Calculated properties

[evGW0@r2SCAN] ordered Ba₀.₅Sr₀.₅Al₂S₄ [No. 21]: computed VBM–CBM gap = 5.60 eV
[hybrid DFT (HSE06)] Cu₂SnP₂ [No. 164]: computed VBM–CBM gap = 0.00 eV
[DFT (PBEsol)] NaPuCO₅ [No. 194], +3.6% (112̄0) biaxial strain: computed VBM–CBM gap = 0.67 eV
[DFT-LDA] Sr2RuAlO6 [Fm-3m] (remark: not the ground state): computed VBM–CBM gap = 0.00 eV
[G0W0 with spin-orbit coupling] Na₂AgP [No. 63]: computed VBM–CBM gap = 1.37 eV
[DFT (PBEsol)] (110)-oriented Mg₃AgCu₂ surface [No. 123], film thickness 4.4 Å: computed VBM–CBM gap = 0.00 eV
[hybrid DFT (HSE06)] KCdF₂Br [No. 123]: computed VBM–CBM gap = 4.07 eV
[B3PW91] wurtzite cadmium selenide [No. 186], (112̄0) biaxial strain, ε_∥ = +1.6%, ε_⊥ = 0: computed VBM–CBM gap = 1.53 eV [expt.: unstrained CdSe (P63mc): band gap 1.73 eV (bulk)]
[DFT (r2SCAN)] ScPt₂Cu [No. 47]: computed VBM–CBM gap = 0.00 eV
[hybrid DFT (HSE06)] TaNbPd4 [Cmmm], -1% biaxial strain in the (001) plane: computed VBM–CBM gap = 0.00 eV
[hybrid DFT (HSE06)] ordered Mg₀.₇₅Zn₀.₂₅S [No. 121]: computed VBM–CBM gap = 4.20 eV
[DFT (r2SCAN)] Tl₂Cr₃O₁₂ [No. 60]: computed VBM–CBM gap = 2.15 eV
[r2SCAN+rVV10] Ag₅CdCl₁₂ [No. 2]: computed VBM–CBM gap = 0.44 eV
[DFT (r2SCAN)] LiCaCuGeSe₄ [No. 82]: computed VBM–CBM gap = 1.15 eV
[HSE12s] ordered TaW₄.₅Mo₀.₅, (101̄0)-cut slab, ~8 Å slab cut parallel to the {211} planes of the cubic parent structure: computed VBM–CBM gap = 0.00 eV
[G0W0@PBE] tetragonal BiOI [P4/nmm], on the r2SCAN+rVV10 structure: computed VBM–CBM gap = 2.59 eV [expt.: band gap 1.77 eV]
[GW (G0W0@HSE06)] GaAl₅SbAs₅ [No. 156], -4.5% (0001) biaxial strain: computed VBM–CBM gap = 0.81 eV
[HISS] orthorhombic perovskite strontium hafnate [No. 62], at the r2SCAN geometry: computed VBM–CBM gap = 6.71 eV [expt.: SrHfO3 (Pnma): band gap 6.1 eV (film, spectroscopic ellipsometry)]
[MN15] InAlN2 [P3m1], at 4 GPa: computed VBM–CBM gap = 3.82 eV [expt.: Al0.5In0.5N (alloy, wurtzite, P63mc): optical gap 2.56 eV (film, sputtered on sapphire, degenerate n-type 10^20-10^21 cm-3, Burstein-Moss shifted)]
[hybrid DFT (HSE06)] Pb3Se2Br2 [C2/m]: computed VBM–CBM gap = 1.69 eV [expt.: Pb3Se2Br2 (cubic): band gap 1.48 eV]
[SCAN] KZn₂I₅ [No. 5]: computed VBM–CBM gap = 3.38 eV
[HSE12s] barium azide [No. 70]: computed VBM–CBM gap = 4.98 eV
[hybrid DFT (HSE06)] K2NaHgF6 [P21/c]: computed VBM–CBM gap = 1.39 eV
[BEEF-vdW] HfNbMn₂ [No. 123]: computed VBM–CBM gap = 0.00 eV
[hybrid DFT (HSE06)] Cu₃ScSe₃ [No. 148]: computed VBM–CBM gap = 1.68 eV
[GLLB-SC] ordered Sc₀.₂₅Al₀.₇₅N [No. 38], (010) biaxial strain, ε_∥ = +2%, ε_⊥ = 0: computed VBM–CBM gap = 5.40 eV
[hybrid DFT (HSE06)] K₃Pu₂O₅F₂ [No. 139]: computed VBM–CBM gap = 1.97 eV
[hybrid DFT (HSE06)] BaRhV₂O₈ [No. 147]: computed VBM–CBM gap = 1.56 eV
[HISS] C40 molybdenum disilicide: computed VBM–CBM gap = 0.68 eV
[hybrid DFT (HSE06)] MnPtSnO₆ [No. 102]: computed VBM–CBM gap = 1.91 eV
[DFT (r2SCAN)] double perovskite strontium yttrium niobate: computed VBM–CBM gap = 3.84 eV [expt.: band gap 3.9 eV (powder, diffuse reflectance)]
[SCAN0] Gd₂CN₂O₂ [No. 164]: computed VBM–CBM gap = 5.70 eV